{"formula": "MgCr2O4 (spinel, Fd-3m, 56 atoms per cell, 298 K)", "source": "experimental", "unit cell volume": "574.3 Å³, or 10.25 Å³ per atom"}
{"formula": "IrAs3 (skutterudite, Im-3, 32 atoms per cell, 298 K)", "source": "experimental", "unit cell volume": "607.5 Å³, or 18.98 Å³ per atom"}
{"formula": "H12C4I5N (C2/c, 88 atoms per cell, 296 K, diffraction)", "source": "experimental", "unit cell volume": "1523 Å³, or 17.30 Å³ per atom"}
{"formula": "FeBr3 (α-TiCl3 type, R-3, hexagonal axes, 24 atoms per cell, X-ray diffraction)", "source": "experimental", "unit cell volume": "656.8 Å³, or 27.37 Å³ per atom"}
{"formula": "InN (3C, F-43m, 8 atoms per cell, 298 K)", "source": "experimental", "unit cell volume": "123.5 Å³, or 15.44 Å³ per atom"}
{"formula": "Ti5Ge3 (D8_8, P63/mcm, 16 atoms per cell)", "source": "experimental", "unit cell volume": "258.9 Å³, or 16.18 Å³ per atom"}
{"formula": "K3Bi2As3O12 (C2/c, Z = 4, 293 K, diffraction)", "source": "experimental", "unit cell volume": "1230 Å³, or 15.38 Å³ per atom"}
{"formula": "MgIn2O4 (alloy, Fd-3m, 56 atoms per cell, X-ray diffraction)", "source": "experimental", "unit cell volume": "683.8 Å³, or 12.21 Å³ per atom"}
{"formula": "H2C3Br (P212121, Z = 16, 260 K, diffraction)", "source": "experimental", "unit cell volume": "1403 Å³, or 14.62 Å³ per atom"}
{"formula": "Co2B2O5 (P-1, 18 atoms per cell, diffraction)", "source": "experimental", "unit cell volume": "175.1 Å³, or 9.73 Å³ per atom"}
{"formula": "CeMgCu2 (P63/mmc, 8 atoms per cell, polycrystal, X-ray diffraction)", "source": "experimental", "unit cell volume": "162.5 Å³, or 20.32 Å³ per atom"}
{"formula": "SrHfN2 (R-3m, hexagonal axes, 12 atoms per cell, powder X-ray diffraction)", "source": "experimental", "unit cell volume": "171.3 Å³, or 14.27 Å³ per atom"}
{"formula": "Rb2NbAgS4 (Fddd, 64 atoms per cell, diffraction)", "source": "experimental", "unit cell volume": "1895 Å³, or 29.60 Å³ per atom"}
{"formula": "Mn4Be3Si3O12S (helvite, P-43n, Z = 2, approximate, natural mineral)", "source": "experimental", "unit cell volume": "569.7 Å³, or 12.39 Å³ per atom"}
{"formula": "C5H8O5 (C2, 72 atoms per cell, 173 K, diffraction)", "source": "experimental", "unit cell volume": "652 Å³, or 9.06 Å³ per atom"}
{"formula": "TaNO (P21/c, Z = 4, diffraction)", "source": "experimental", "unit cell volume": "127.9 Å³, or 10.66 Å³ per atom"}
{"formula": "Ti2AlC (P63/mmc, 8 atoms per cell, powder, X-ray diffraction)", "source": "experimental", "unit cell volume": "110.9 Å³, or 13.86 Å³ per atom"}
{"formula": "Mg3BH3O3F3 (P63/m, Z = 2, diffraction)", "source": "experimental", "unit cell volume": "210.9 Å³, or 8.11 Å³ per atom"}
{"formula": "LaNiSb3 (beta, orthorhombic CePdSb3-type, Pbcm, Z = 8, single crystal, 298 K, single-crystal XRD)", "source": "experimental", "unit cell volume": "975.2 Å³, or 24.38 Å³ per atom"}
{"formula": "H2O (ice III, P41212, 36 atoms per cell, 98 K, high-pressure phase held at 1 atm)", "source": "experimental", "unit cell volume": "309.4 Å³, or 8.59 Å³ per atom"}
{"formula": "BPH9N3 (P21/c, Z = 4, diffraction)", "source": "experimental", "unit cell volume": "547.5 Å³, or 9.78 Å³ per atom"}
{"formula": "Mn4Be3(SiO4)3S (helvine, P-43n, 46 atoms per cell)", "source": "experimental", "unit cell volume": "561.5 Å³, or 12.21 Å³ per atom"}
{"formula": "Ce3AlN (cubic, Pm-3m, Z = 1, nitrogen-deficient)", "source": "experimental", "unit cell volume": "125.6 Å³, or 25.12 Å³ per atom"}
{"formula": "KRb2RhF6 (Fm-3m, 40 atoms per cell, diffraction)", "source": "experimental", "unit cell volume": "699.3 Å³, or 17.48 Å³ per atom"}